Gd has an electron affinity of 20 kJ/mol.

Tb has an electron affinity of 13 kJ/mol.

Dy has an electron affinity of 1.5 kJ/mol.

The electron affinity of Yb is not positive, as its atom forms no stable anion.

The electron affinity of the Lu atom is 23 kJ/mol.

Hf's electron affinity is 17 kJ/mol.